Calculated properties

We ran r2SCAN+rVV10 on Te2SO7 in Pmn21 and found that its bulk over shear modulus is 1.73, its longitudinal sound speed is 3.82 km/s, its transverse sound speed is 2.19 km/s, its mean sound speed is 2.43 km/s, its Debye temperature is 298 K and its minimum lattice thermal conductivity is 0.78 W/(m K).
When Ba$_4$IrAuI$_2$ in P2/m is calculated with HSE06, the computed band gap is 0.00 eV.
When Rb$_3$NaTh$_3$S$_8$ in R$\bar{3}$m is calculated with r2SCAN+rVV10, the electron density of states mass is 3.5 m_e, the effective density of conduction states at 300 K is 1.7e+20 per cm³, the distance to the next conduction band is 0.00 eV, the hole mass is 5.3 m_e, the hole density of states mass is 7.6 m_e and the effective density of valence states at 300 K is 5.3e+20 per cm³.
When K$_2$AgF$_4$ in P2$_1$/c is calculated with r2SCAN, the site moments (Ag) is 0.56 μB.
We ran LDA on Rb2Na2TiTe4 in C222 (remark: doubtful: it includes the strain energy of another functional's geometry) and found that its energy of formation is -0.87 eV/atom.
We ran r2SCAN+rVV10 on ζ-Fe2N-type W$_2$C(010) on top of orthorhombic SrCaGe(001) (remark: this method failed a lab check: work of separation) and found that its work of separation is 2.15 J/m².
When a Sc$_\text{i}$ center in ScOCl in Pmmn is calculated with DD-RSH-CAM (remark: further charges may be stable), the transition level above valence band (+3/+2) is 4.14 eV, the transition level below conduction band (+3/+2) is 3.70 eV, the transition level above valence band (+2/+1) is 5.89 eV, the transition level below conduction band (+2/+1) is 1.96 eV, the transition level above valence band (+1/0) is 6.81 eV and the transition level below conduction band (+1/0) is 1.03 eV.
When CaZnOSe in Cmc2$_1$ is calculated with r2SCAN, the shear modulus is 34.0 GPa, the Young's modulus is 87.7 GPa, the Poisson ratio is 0.29, the density is 4.38 g/cm³, the hydrostatic bulk modulus is 69.1 GPa and the universal anisotropy index is 0.39.
We ran r2SCAN on wolframite-type GaTaO$_4$ and found that its lattice constant a is 4.602 Å, its lattice constant b is 5.586 Å, its lattice constant c is 4.978 Å, its density is 8.166 g/cm³, its mean distance to the nearest neighbour is 1.931 Å and its β of the conventional cell is 90.53 °. When it is measured, a = 4.594, b = 5.572, c = 4.968 Å (powder XRD, on the paper's own axes).
We ran r2SCAN+U on Na2LiTiF6 in P21/c and found that its distance to the next valence band of its spin is 0.00 eV.
When Hf$_4$RhIr$_2$ in R$\bar{3}$m is calculated with r2SCAN (remark: metallic, and in good metals electrons carry most of the heat), the bulk over shear modulus is 2.88, the longitudinal sound speed is 4.20 km/s, the transverse sound speed is 2.05 km/s, the mean sound speed is 2.30 km/s, the Debye temperature is 256 K and the minimum lattice thermal conductivity is 0.65 W/(m K).
We ran r2SCAN on Mg$_5$Au$_4$Ge in P4/mmm and found that its shear modulus is 26 GPa and its Young's modulus is 71 GPa.
We ran HSE06 on Si$_\text{Zr}$-Al$_\text{Zr}$ in m-ZrO$_2$ (remark: the host may rearrange around Al_Zr–Si_Zr(+1)) and found that its net spin moment (charge +1) is 2 μB.
When Ir$_2$GeSb in Pmc2$_1$ is calculated with r2SCAN, the plasma frequency is 3.64 eV, the rms Fermi velocity is 7.71 ×10⁵ m/s, the resistivity times mean free path is 29.1 ×10⁻¹⁶ Ω m², the lowest plasma frequency is 2.67 eV, the highest plasma frequency is 4.93 eV and the resistivity times mean free path along best axis is 15.6 ×10⁻¹⁶ Ω m².
We ran r2SCAN on chalcopyrite AgInS2 in I-42d and found that its bulk over shear modulus is 3.95, its longitudinal sound speed is 4.04 km/s, its transverse sound speed is 1.76 km/s, its mean sound speed is 1.98 km/s, its Debye temperature is 203 K and its minimum lattice thermal conductivity is 0.50 W/(m K). Experimentally, AgInS2 (I-42d) has a Debye temperature of 201 K (chalcopyrite).
We ran r2SCAN on the CaZn(CO$_3$)$_2$ (01$\bar{1}$2) surface in R$\bar{3}$ (top layer a half-occupied layer of O, then C, O, a half-occupied layer of O and CaZn, from the bulk band edges) and found that its surface ionization energy is 7.42 eV.
We ran r2SCAN on alpha-Na2PtO3 in C2/c (at 300 K) and found that its cubic forces at classical thermal displacements percent of harmonic is 16, its four phonon percent of heat carrying phonons scattering is 10 and its tunnelling percent of conductivity is 4.
We ran r2SCAN on Mn3Fe2Ge3 in P63/mcm and found that its field gradient Vzz (Ge) is 7.85 ×10²¹ V/m², its field gradient's asymmetry (Ge) is 0.20, its quadrupole coupling size (Ge) is 37.2 MHz and its highest NQR line (Ge) is 6.18 MHz.
We ran r2SCAN on YIn$_2$CrS$_6$ in R3 and found that its bulk modulus is 84 GPa.
When SnPb2Si13 in P-42m (-1.2% biaxial strain in the (001) plane) is calculated with r2SCAN, the energy relative to the unstrained cell is 3.029 meV/atom and the mean in-plane stress, positive in tension is -1.790 GPa.
When K5U2O4F9 in C2/c is calculated with r2SCAN, the bulk over shear modulus is 2.28, the longitudinal sound speed is 3.62 km/s, the transverse sound speed is 1.91 km/s, the mean sound speed is 2.13 km/s, the Debye temperature is 247 K and the minimum lattice thermal conductivity is 0.63 W/(m K).
When Nb$_3$Mn$_8$Si in P3m1 is calculated with r2SCAN, the computed band gap is 0.00 eV.
We ran r2SCAN on ZnSiN$_2$ in I$\bar{4}$2d ((001) biaxial strain, ε = +2.4%) and found that its energy relative to the unstrained cell is 9.939 meV/atom and its mean in-plane stress, positive in tension is 6.360 GPa.
When Tl$_2$PbIn$_2$Br$_6$ in C2/m is calculated with r2SCAN+SOC, the valence spin splitting is 0.00 meV, the valence spin splitting coefficient α is 0.00 eV Å, the conduction spin splitting is 0.00 meV and the conduction spin splitting coefficient α is 0.00 eV Å.
When BaCaSn$_3$ in Cmcm is calculated with r2SCAN, the energy of formation is -0.66 eV/atom.
When scotlandite (PbSO$_3$) is calculated with r2SCAN (remark: without LO-TO splitting), the top optical phonon is 937 cm-1. Experiment gives PbSO3 (P21/m) a highest zone-centre phonon of 935 cm⁻¹ (Raman).
We ran HSE06 on HfSnO3 in R-3 and found that its electronic permittivity is 4.21, its refractive index is 2.05, its birefringence is 0.135, its reflectance below the gap is 0.119 and its electronic polarisability is 10.5 Å³ per formula unit.
We ran r2SCAN+U on Pb$_2$VO(AsO$_4$)$_2$ in P2$_1$/c and found that its site moments (V) is 0.74 μB.
We ran HSE06+SOC on p-type conduction in In$_3$SbS$_6$ in P2$_1$/m and found that its Seebeck coefficient at 900 K (doping 1e+18 per cm³) is 746 μV/K, its Seebeck coefficient at 900 K (doping 1e+19 per cm³) is 547 μV/K, its Seebeck coefficient at 900 K (doping 1e+20 per cm³) is 350 μV/K and its Seebeck coefficient at 900 K (doping 1e+21 per cm³) is 158 μV/K.
When LaPt$_2$Al$_3$ in P6/mmm is calculated with PBEsol, the volume is 18.3 Å³/atom.
We ran r2SCAN+rVV10 on a BiI$_3$/InSe heterobilayer and found that its binding energy is 10.05 meV/Å², its spacing is 3.662 Å and its interface dipole is -0.008 eV.
When Ag$_2$HgSnS$_2$Se$_2$ in Fmm2 ((001) biaxial strain, ε = -2.4%) is calculated with PBEsol, the energy relative to the unstrained cell is 4.132 meV/atom and the mean in-plane stress, positive in tension is -1.083 GPa.